Crystal & Symmetry & System & measured & Functional & Result \\
\hline
Sc3RuAg2 & P4/mmm & - & - & DFT-r2SCAN & Ru-site Vzz 5.11 ×10²¹ V/m²; electric field gradient asymmetry η at the ruthenium nucleus 0.00; absolute value of eQV_zz/h at the ruthenium nucleus 56.8 MHz; highest Ru NQR frequency 17.1 MHz; Ag-site Vzz -2.21 ×10²¹ V/m²; electric field gradient asymmetry η at the silver nucleus 0.00 \\
Ru2AlGa & P4/mmm & - & - & DFT-PBEsol & cell volume per atom 13.3 Å3/atom \\
TlScSnF6 & P3 & - & - & DFT-r2SCAN & conduction-band effective mass 1.20 mₑ \\
BaCu2GeS4 & P3121 & - & BaCu2GeS4 (P31): volume 21.65 Å³/atom (diffraction) & PBE0 & cell volume per atom 21.9 Å3/atom \\
Cr2MnGeN & I4/mcm & - & - & DFT-r2SCAN & nearest-neighbour Cr–N distance 1.97 Å; nearest-neighbour Mn–N distance 2.07 Å; nearest-neighbour Cr–Ge distance 2.49 Å \\
TiAuIn2 & P4/mmm & -3.6% uniaxial strain parallel to [001] & - & rev-vdW-DF2 & minimum optical phonon frequency ω_min at the Γ point (imaginary modes negative) 40.77 cm⁻¹ \\
C8H8Br4 & P21/c & - & - & HSE06+D3 & theoretical minimum direct energy gap 4.604 eV; orientationally averaged effective hole mass (harmonic average) 1.627 mₑ \\
gallium(II) selenide (GaSe) & Pnnm & - & GaSe (phase not stated): band gap 2.13 eV & r²SCAN50 & theoretical VBM–CBM gap 4.26 eV \\